Crystal & Symmetry & measured & Functional & Atomic volume [Å³/atom] \\
\hline
AlIrZn2 & No. 139 & - & r²SCAN & 13.7 \\
Co5MoTi4 & No. 123 & - & GGA-PBEsol & 12.6 \\
As6C6Mn2Ru & No. 162 & - & GGA-PBEsol & 20.1 \\
AuNdSb & No. 194 & volume = 24.94 Å³/atom (295 K, diffraction) & r²SCAN & 25.9 \\